Computed values

Crystal & Space group & Method & Remark & Result & experiment \\
\hline
CaCsN3O6 & #146 & r2SCAN shifted to the HSE06 gap & - & refractive index at long wavelengths 1.63; electronic permittivity 2.64; refractive index at 589 nm 1.65; birefringence at long wavelengths 0.021; birefringence at 589 nm 0.023; Abbe number 38 & - \\
pyrite-type MgTe2 & - & r2SCAN+rVV10 shifted to the HSE06 gap & - & refractive index at long wavelengths 2.93; electronic permittivity 8.60; refractive index at 589 nm 3.46; onset of direct absorption at 1 per μm 2.34 eV; theoretical onset above band gap 0.52 eV; onset of direct absorption at 10 per μm 2.44 eV & - \\
La2MnO12Ra2W2 & #166 & r2SCAN+U shifted to the HSE06 gap & - & refractive index at long wavelengths 2.19; electronic permittivity 4.78; refractive index at 589 nm 2.29; birefringence at long wavelengths 0.080; birefringence at 589 nm 0.121; onset of direct absorption at 1 per μm 2.73 eV & - \\
Bi2CuS5Sc & #36 & r2SCAN shifted to the HSE06 gap+SOC & - & refractive index at long wavelengths 3.10; electronic permittivity 9.59; refractive index at 589 nm 3.65; birefringence at long wavelengths 0.176; birefringence at 589 nm 0.164; onset of direct absorption at 1 per μm 1.56 eV & - \\
FeSbO4 & Cmmm & r2SCAN+U shifted to the HSE06 gap & - & refractive index at long wavelengths 2.10; electronic permittivity 4.42; refractive index at 589 nm 2.18; birefringence at long wavelengths 0.136; birefringence at 589 nm 0.142; Abbe number 18 & - \\
Li4MgN3H3 & Imm2 & r2SCAN shifted to the HSE06 gap & - & refractive index at long wavelengths 1.82; electronic permittivity 3.31; refractive index at 589 nm 1.86; birefringence at long wavelengths 0.078; birefringence at 589 nm 0.100; Abbe number 28 & - \\
Br6CsRb3Tl2 & #12 & r2SCAN+rVV10 shifted to the HSE06 gap & - & refractive index at long wavelengths 1.78; electronic permittivity 3.16; refractive index at 589 nm 1.82; birefringence at long wavelengths 0.005; birefringence at 589 nm 0.006; Abbe number 24 & - \\
Rb2RaTa2O7 & I4/mmm & r2SCAN shifted to the HSE06 gap & - & refractive index at long wavelengths 1.98; electronic permittivity 3.94; refractive index at 589 nm 2.03; birefringence at long wavelengths 0.038; birefringence at 589 nm 0.036; Abbe number 31 & - \\
NbSeO5 & P1 & r2SCAN+rVV10 shifted to the HSE06 gap & - & refractive index at long wavelengths 2.04; electronic permittivity 4.17; refractive index at 589 nm 2.10; birefringence at long wavelengths 0.261; birefringence at 589 nm 0.296; Abbe number 25 & - \\
C12H8F3N3O & #2 & r2SCAN+rVV10 shifted to the HSE06 gap & - & refractive index at long wavelengths 1.79; electronic permittivity 3.21; refractive index at 589 nm 1.86; birefringence at long wavelengths 0.485; birefringence at 589 nm 0.577; Abbe number 14 & - \\
(NH4)2HPO4 & P21/c & r2SCAN+rVV10 shifted to the HSE06 gap & - & refractive index at long wavelengths 1.52; electronic permittivity 2.31; refractive index at 589 nm 1.53; birefringence at long wavelengths 0.020; birefringence at 589 nm 0.020; Abbe number 82 & refractive index 1.53 (monoclinic, at 589 nm) \\
Br6NaRb2Rh & #164 & r2SCAN+rVV10 shifted to the HSE06 gap & - & refractive index at long wavelengths 1.89; electronic permittivity 3.57; refractive index at 589 nm 1.97; birefringence at long wavelengths 0.034; birefringence at 589 nm 0.049; Abbe number 14 & - \\
KZn(BH4)Cl2 & P21/m & r2SCAN shifted to the HSE06 gap & - & refractive index at long wavelengths 1.60; electronic permittivity 2.57; refractive index at 589 nm 1.62; birefringence at long wavelengths 0.043; birefringence at 589 nm 0.045; Abbe number 45 & - \\
Ce2I6Li & #2 & r2SCAN+rVV10 shifted to the HSE06 gap & - & refractive index at long wavelengths 2.29; electronic permittivity 5.24; refractive index at 589 nm 1.99; birefringence at long wavelengths 0.522; birefringence at 589 nm 0.274; onset of direct absorption at 1 per μm 0.95 eV & - \\
C24H32N2O4 & #2 & r2SCAN+rVV10 shifted to the HSE06 gap & - & refractive index at long wavelengths 1.75; electronic permittivity 3.06; refractive index at 589 nm 1.81; birefringence at long wavelengths 0.373; birefringence at 589 nm 0.442; Abbe number 16 & - \\
CoF12Os2 & #2 & r2SCAN+U+rVV10 shifted to the HSE06 gap & - & refractive index at long wavelengths 1.71; electronic permittivity 2.92; refractive index at 589 nm 1.74; birefringence at long wavelengths 0.024; birefringence at 589 nm 0.027; Abbe number 29 & - \\
Fr2MnS4V & #15 & r2SCAN+rVV10 shifted to the HSE06 gap & - & refractive index at long wavelengths 2.14; electronic permittivity 4.59; refractive index at 589 nm 2.46; birefringence at long wavelengths 0.350; birefringence at 589 nm 0.935; onset of direct absorption at 1 per μm 2.26 eV & - \\
α-B3BiO6 & #5 & r2SCAN shifted to the HSE06 gap & - & refractive index at long wavelengths 1.80; electronic permittivity 3.25; refractive index at 589 nm 1.83; birefringence at long wavelengths 0.120; birefringence at 589 nm 0.128; Abbe number 42 & refractive index 1.784 (single crystal, at 1064 nm, middle principal value, 298 K), electronic permittivity 2.9 (monoclinic, single crystal, along b, 300 K, polarized IR reflectivity) \\
NiFeSi2O6 & C2/c & r2SCAN+U shifted to the HSE06 gap & - & refractive index at long wavelengths 1.78; electronic permittivity 3.18; refractive index at 589 nm 1.81; birefringence at long wavelengths 0.034; birefringence at 589 nm 0.036; Abbe number 49 & - \\
Br5K3Zn & #140 & r2SCAN+rVV10 shifted to the HSE06 gap & - & refractive index at long wavelengths 1.73; electronic permittivity 3.00; refractive index at 589 nm 1.76; birefringence at long wavelengths 0.013; birefringence at 589 nm 0.014; Abbe number 35 & - \\
Ba2Mn2O5 & Pbam & r2SCAN+U shifted to the HSE06 gap & - & refractive index at long wavelengths 2.23; electronic permittivity 4.97; refractive index at 589 nm 2.37; birefringence at long wavelengths 0.005; birefringence at 589 nm 0.045; Abbe number 9.6 & - \\
LiRbS4Tb2 & #63 & r2SCAN shifted to the HSE06 gap & - & refractive index at long wavelengths 2.23; electronic permittivity 4.96; refractive index at 589 nm 2.34; birefringence at long wavelengths 0.051; birefringence at 589 nm 0.068; Abbe number 14 & - \\
NiP4O12 & C2/c & r2SCAN+U shifted to the HSE06 gap & - & refractive index at long wavelengths 1.87; electronic permittivity 3.48; refractive index at 589 nm 2.13; birefringence at long wavelengths 0.211; birefringence at 589 nm 0.475; onset of direct absorption at 1 per μm 2.43 eV & - \\
CeHo3S6 & #11 & r2SCAN shifted to the HSE06 gap & - & refractive index at long wavelengths 2.39; electronic permittivity 5.73; refractive index at 589 nm 2.47; birefringence at long wavelengths 0.034; birefringence at 589 nm 0.084; onset of direct absorption at 1 per μm 1.84 eV & - \\
Tl2InTiBr6 & P-1 & r2SCAN+U+rVV10 shifted to the HSE06 gap & - & refractive index at long wavelengths 2.19; electronic permittivity 4.80; refractive index at 589 nm 2.38; birefringence at long wavelengths 0.062; birefringence at 589 nm 0.082; onset of direct absorption at 1 per μm 2.35 eV & - \\
Cs2Be3Se4 & Ibam & r2SCAN shifted to the HSE06 gap & - & refractive index at long wavelengths 2.16; electronic permittivity 4.66; refractive index at 589 nm 2.23; birefringence at long wavelengths 0.043; birefringence at 589 nm 0.048; Abbe number 22 & - \\
C4H2CuN2O2 & #15 & r2SCAN+rVV10 shifted to the HSE06 gap & - & refractive index at long wavelengths 1.82; electronic permittivity 3.32; refractive index at 589 nm 1.87; birefringence at long wavelengths 0.265; birefringence at 589 nm 0.302; Abbe number 22 & - \\
AgO9Pu2Rb3 & #164 & r2SCAN shifted to the HSE06 gap & - & refractive index at long wavelengths 2.45; electronic permittivity 5.99; refractive index at 589 nm 2.80; birefringence at long wavelengths 0.036; birefringence at 589 nm 0.109; onset of direct absorption at 1 per μm 2.29 eV & - \\
Ca2HK2NaO20Si7Ti & #2 & r2SCAN shifted to the HSE06 gap & - & refractive index at long wavelengths 1.61; electronic permittivity 2.60; refractive index at 589 nm 1.63; birefringence at long wavelengths 0.031; birefringence at 589 nm 0.034; Abbe number 53 & - \\
CuF8Li2Ru & #65 & r2SCAN shifted to the HSE06 gap & - & refractive index at long wavelengths 1.65; electronic permittivity 2.73; refractive index at 589 nm 1.70; birefringence at long wavelengths 0.164; birefringence at 589 nm 0.222; Abbe number 16 & - \\
Fr2NaTmCl6 & Fm-3m & r2SCAN+rVV10 shifted to the HSE06 gap & 4f levels left out & refractive index at long wavelengths 1.71; electronic permittivity 2.91; refractive index at 589 nm 1.73; Abbe number 47; onset of direct absorption at 1 per μm 6.88 eV; theoretical onset above band gap 0.14 eV & - \\
Li2Se4SrTh & #10 & r2SCAN+rVV10 shifted to the HSE06 gap & - & refractive index at long wavelengths 2.42; electronic permittivity 5.85; refractive index at 589 nm 2.59; birefringence at long wavelengths 0.099; birefringence at 589 nm 0.117; onset of direct absorption at 1 per μm 3.12 eV & - \\